Simulation summary

USe₂O₇ in P1̄, triclinic | DFT-HSE06 | calculated smallest direct band-gap energy E_g,dir: 4.24 eV | calculated fundamental gap including spin–orbit effects: 3.97 eV | calculated minimum direct band gap with spin-orbit coupling: 3.97 eV
C₈H₁₆Br₂S₂Se in C2/c, monoclinic | DFT-HSE06 | calculated smallest direct band-gap energy E_g,dir: 3.14 eV | calculated fundamental gap including spin–orbit effects: 3.10 eV
BaGa₄Te₇ in Pmn2₁, orthorhombic | r²SCAN+rVV10 | calculated smallest direct band-gap energy E_g,dir: 1.25 eV | calculated fundamental gap including spin–orbit effects: 1.05 eV
AgCo(SO₄)₂ in P1̄, triclinic | DFT-HSE06 | calculated smallest direct band-gap energy E_g,dir: 2.13 eV
aluminium thiophosphate (AlPS₄) in P4̄2c, tetragonal | DFT-HSE06 | calculated smallest direct band-gap energy E_g,dir: 4.11 eV | calculated fundamental gap including spin–orbit effects: 3.73 eV
ThRu₂P₂ in Pnma, orthorhombic | DFT-HSE06 | calculated smallest direct band-gap energy E_g,dir: 0.67 eV
6H-B phase of Ba₃NiSb₂O₉ | DFT-HSE06 | calculated smallest direct band-gap energy E_g,dir: 2.38 eV | calculated fundamental gap including spin–orbit effects: 2.38 eV
lead niobate (PbNb₂O₆) in C2/c, monoclinic | DFT-HSE06 | calculated smallest direct band-gap energy E_g,dir: 4.00 eV | calculated fundamental gap including spin–orbit effects: 3.93 eV
Ba₂HoPaSb₄ in P2/m, monoclinic | DFT-HSE06 (remark: 4f levels left out) | calculated smallest direct band-gap energy E_g,dir: 0.35 eV
RaLaFe₂O₅ in P4/mmm, tetragonal | DFT-HSE06 | calculated smallest direct band-gap energy E_g,dir: 1.43 eV | mass density: 7.50 g cm⁻³ | E_compound − E_competing phases: 21 meV/atom
Ca₂Al(OH)₆I·2H₂O in P1, triclinic | DFT-HSE06 | calculated smallest direct band-gap energy E_g,dir: 5.61 eV | calculated fundamental gap including spin–orbit effects: 5.28 eV | calculated minimum direct band gap with spin-orbit coupling: 5.35 eV
BaFe2(PO4)2 in P1 | DFT-HSE06 | calculated smallest direct band-gap energy E_g,dir: 3.65 eV [expt.: BaFe2(PO4)2 (R-3): optical gap = 1.5 eV (optical spectroscopy)]